Simulation summary

triclinic niobium sulfide Nb2S9 in P-1 by r²SCAN+rVV10 shifted to the HSE06 gap -> calculated offset of the absorption onset above the band gap 0.05 eV, direct absorption edge (α = 10 μm⁻¹) 2.29 eV, coefficient of direct absorption for 589 nm light 1.5 per μm, maximum theoretical PV efficiency for a 0.5-micrometer-thick absorber (direct absorption only) 20.2 %
(01-12) rhombohedral CdSnAsP surface in R3m, top layer AsP, then Sn by r²SCAN+rVV10 -> electron work function 5.8 eV
hexagonal zirconium monosulfide in P-62m by GGA-PBEsol -> cell volume per atom 19 A^3/atom; vs measured: ZrS (P4/nmm): volume 19.88 Å³/atom (diffraction)
triclinic C6H6CoNO3P in P-1 by r²SCAN+rVV10 -> C 2p electron count per atom (filled states) 2.7, DOS-weighted average of E − E_VBM over occupied C 2p states -5.83 eV, P 3p electron count per atom (filled states) 1.2, DOS-weighted average of E − E_VBM over occupied P 3p states -6.55 eV, O 2p electron count per atom (filled states) 5.1, DOS-weighted average of E − E_VBM over occupied O 2p states -4.40 eV
monoclinic Ca-Zn-Al compound Ca2Zn2Al3 in C2/m by r²SCAN -> single-crystal elastic constant C46 -6.5 GPa
orthorhombic Ti-Co-Al compound TiCo3Al2 in Cmmm by r²SCAN -> net magnetic moment μ 0.0 μB per atom
trigonal GaSiS3 in P-31m by r²SCAN+rVV10 -> m* of holes parallel to the (001) plane 2.6 m_0, hole effective mass along the c axis 0.77 m_0
tetragonal platinum in I4/mmm by r²SCAN -> interband imaginary permittivity ε″ at 3 eV 12, interband imaginary permittivity ε″ at 5 eV 4.9
Ni8Pt8B in I4/mmm, (111) surface by PET-MAD, on structures that it relaxed and DFT didn't (remark: on the B side of (111), O next to B, H to B and Pt) -> ΔE‡(H2O* dissociation, MLIP//MLIP) 0.38 eV, MLIP transition-state energy for H2O dissociation on MLIP-relaxed structures -0.30 eV
Ca5Ga6O14 in Cmc21, Mn on Ga's site, site 8b at 0.14 0.15 0.74 by HSE -> (+2/+1) defect level above the top of the valence band 1.12 eV, (+2/+1) defect level below the bottom of the conduction band 3.79 eV, (+1/0) defect level above the top of the valence band 1.94 eV, (+1/0) defect level below the bottom of the conduction band 2.97 eV, (0/−1) defect level above the top of the valence band 3.39 eV, (0/−1) defect level below the bottom of the conduction band 1.52 eV
rhombohedral bismuth nickel indium oxide BiNi2InO6 in R3, temp. 300 K by r²SCAN+U -> frequency at which the normalised accumulated lattice thermal conductivity reaches 50% 57 1/cm, frequency at which the normalised accumulated lattice thermal conductivity reaches 90% 108 1/cm
tetragonal Zr-Pd-Cu compound ZrPd6Cu in P4/mmm by r²SCAN -> modulus of rigidity (G) 54.1 GPa, tensile modulus 148 GPa, Poisson's ratio 0.36, density ρ 10.9 g cm⁻³, inverse volume compressibility 179 GPa, universal anisotropy index A^U 2.3
monoclinic cesium promethium actinium selenide Cs3PmAc2Se6 in C2/m by r²SCAN+rVV10 -> cell volume per atom 37 A^3/atom
trigonal calcium scandium neptunium oxide CaScNpO6 in P-31c by r²SCAN -> energy above the hull (EAH) 72 meV/atom, cohesive energy of the solid 6.23 eV/atom, density ρ 5.48 g cm⁻³, SOC-corrected formation energy -3.215 eV/atom
rhombohedral sodium beryllium phosphide NaBe4P3 in R-3m by SCAN+rVV10 -> ΔH_f -0.4 eV/atom
monoclinic strontium iron chromium oxide SrFeCr2O8 in C2/m by HSE -> calculated band gap 1.4 eV